First-principles data

Within DFT-r2SCAN, trigonal In3Ag2 in P-3m1 (remark: elastically unstable) is found to have a mass per unit volume of 8.13 g/cm3.
Ga2SnO3 in P2/m was studied in r2SCAN+rVV10, where its mass per unit volume equals 6.34 g/cm3, its energy relative to the most stable decomposition products equals 49 meV/atom, its cohesive energy of the solid equals 4.75 eV/atom and its N(E_F) equals 0.09 per eV per atom.
Within r2SCAN+rVV10, ZrO2-doped HfO2 glass (20 mol% ZrO2) (remark: a learned potential made the glass) is found to have a mass density ρ_m of 8.575 g/cm3, a Young modulus of 149.323 GPa, an average cation CN of 6.478, a mean bond length ⟨d⟩ of 2.113 angstrom and a formation energy of -3.698 eV/atom.
LaPtPO in P4/nmm was studied in DFT-r2SCAN, where its mass per unit volume equals 8.749 g/cm3, its mean nearest-neighbour distance equals 2.401 angstrom, its a equals 4.216 angstrom, its c lattice constant equals 8.135 angstrom and its avg. NN distance at the P site (4 neighbors) equals 2.400 angstrom.
SiO2–ZnO glass (69 mol% SiO2, 31 mol% ZnO) was studied in r2SCAN+rVV10 (remark: a learned potential made the glass), where its dens. equals 2.94 g/cm3.
Within DFT-r2SCAN, tetragonal ordered YTiSi0.75Ge0.25 in I4mm is found to have a mass per unit volume of 4.708 g/cm3, a mean nearest-neighbour distance of 2.791 angstrom, an a of 5.721 angstrom, a c lattice constant of 15.17 angstrom, an average bond length from Ge to its 9 closest atoms of 2.889 angstrom and an average bond length from Si to its 9 closest atoms of 2.874 angstrom.
orthorhombic W2S5 in Amm2 was studied in r2SCAN+rVV10, where its mass per unit volume equals 6.20 g/cm3, its energy relative to the most stable decomposition products equals 157 meV/atom, its cohesive energy of the solid equals 5.23 eV/atom and its N(E_F) equals 0.06 per eV per atom.
Within r2SCAN+rVV10, In10Ge5S85 glass (at.%) (remark: a learned potential made the glass) is found to have a mass density ρ_m of 2.662 g/cm3, a Young modulus of 15.320 GPa, a mean coordination number (MCN) of 2.433, a mean bond length ⟨d⟩ of 2.255 angstrom and a formation energy of -0.123 eV/atom.
Within DFT-r2SCAN, monoclinic BeLi2SiO4 in Pc is found to have a mass per unit volume of 2.72 g/cm3, an energy relative to the most stable decomposition products of -36 meV/atom and a cohesive energy of the solid of 5.70 eV/atom. Experimentally, it has a density of 2.688 g/cm³ (liberite).
Within r2SCAN+rVV10, monoclinic As2Te2Se in P21 is found to have a mass per unit volume of 5.51 g/cm3, an energy relative to the most stable decomposition products of 37 meV/atom and a cohesive energy of the solid of 2.78 eV/atom.
Within DFT-r2SCAN, hexagonal Pt3Er5 in P63/mcm is found to have a mass per unit volume of 13 g/cm3.
amorphous Al61Si25B14 oxide was studied in r2SCAN+rVV10 (remark: a learned potential made the glass), where its dens. equals 2.72 g/cm3.
Nb4Fe5Ge3 in Amm2 was studied in DFT-r2SCAN, where its mass per unit volume equals 8.51 g/cm3, its cohesive energy of the solid equals 5.31 eV/atom and its N(E_F) equals 0.691 per eV per atom.
amorphous Si55Al31Zr9B5 oxynitride with 46% N was studied in r2SCAN+rVV10 (remark: a learned potential made the glass), where its mass density ρ_m equals 3.111 g/cm3, its Young modulus equals 150.274 GPa, its average cation CN equals 4.213, its mean bond length ⟨d⟩ equals 1.788 angstrom and its formation energy equals -2.127 eV/atom.
Li2SiS3 in Cmc21 was studied in DFT-HSE06, where its mass per unit volume equals 1.961 g/cm3, its mean nearest-neighbour distance equals 2.200 angstrom, its a equals 11.61 angstrom, its lattice parameter b equals 6.757 angstrom, its c lattice constant equals 5.964 angstrom and its avg. NN distance at the Li site (4 neighbors) equals 2.450 angstrom. Experiment gives it a density of 1.97 g/cm³ (equilibrium orthorhombic, calculated from lattice parameters) and a = 11.664, b = 6.735, c = 5.926 Å (300 K, powder X-ray diffraction, on the paper's own axes).
Within r2SCAN+rVV10, HfO2–BaO–TiO2 glass (48 mol% HfO2, 40 mol% BaO, 12 mol% TiO2) (remark: a learned potential made the glass) is found to have a mass density ρ_m of 6.860 g/cm3, a Young modulus of 77.2 GPa, an average cation CN of 6.38, a mean bond length ⟨d⟩ of 2.392 angstrom and a formation energy of -3.52 eV/atom.
tetragonal CuPd9Ni2 in P4/mmm was studied in DFT-r2SCAN, where its mass per unit volume equals 11.1 g/cm3.
Within r2SCAN+D3(BJ), orthorhombic InH3 in Immm is found to have a mass per unit volume of 4.205 g/cm3, a mean nearest-neighbour distance of 1.932 angstrom, an a of 2.989 angstrom, a lattice parameter b of 3.774 angstrom and an avg. NN distance at the In site (6 neighbors) of 1.947 angstrom.
Within DFT-HSE06, MgTiGe2O7 in C2 is found to have a mass per unit volume of 4.284 g/cm3, a mean nearest-neighbour distance of 1.778 angstrom, an a of 6.586 angstrom, a lattice parameter b of 8.250 angstrom, a c lattice constant of 4.847 angstrom and a lattice angle β of the conventional cell of 104.2 deg.
Within r2SCAN+rVV10, sulvanite-type VCu3Te4 is found to have a mass per unit volume of 6.25 g/cm3, an energy relative to the most stable decomposition products of -28 meV/atom and a cohesive energy of the solid of 3.69 eV/atom.
Within r2SCAN+rVV10, amorphous Si70Al18B12 oxide (remark: a learned potential made the glass) is found to have a mass density ρ_m of 2.242 g/cm3, a Young modulus of 66.7 GPa, an average cation CN of 3.90, a mean bond length ⟨d⟩ of 1.623 angstrom and a formation energy of -2.93 eV/atom.
Within r2SCAN+rVV10, SiO2–GeO2–Na2O glass (62.6 mol% SiO2, 25.7 mol% GeO2, 11.7 mol% Na2O) (remark: a learned potential made the glass) is found to have a mass density ρ_m of 2.709 g/cm3, a Young modulus of 52.647 GPa, an average cation CN of 4.257, a mean bond length ⟨d⟩ of 1.853 angstrom and a formation energy of -2.558 eV/atom.
monoclinic NbSnS2 in P21/c was studied in r2SCAN+rVV10, where its mass per unit volume equals 5.47 g/cm3, its energy relative to the most stable decomposition products equals 73 meV/atom, its cohesive energy of the solid equals 5.04 eV/atom and its N(E_F) equals 0.50 per eV per atom. Experiment gives NbSnS2 (P63/mmc) a density of 5.51 g/cm³ (X-ray density, X-ray powder diffraction).
Within DFT-r2SCAN, tetragonal Sn3Ti2O10 in P42/mnm is found to have a mass per unit volume of 5.93 g/cm3, an energy relative to the most stable decomposition products of 36 meV/atom and a cohesive energy of the solid of 5.59 eV/atom.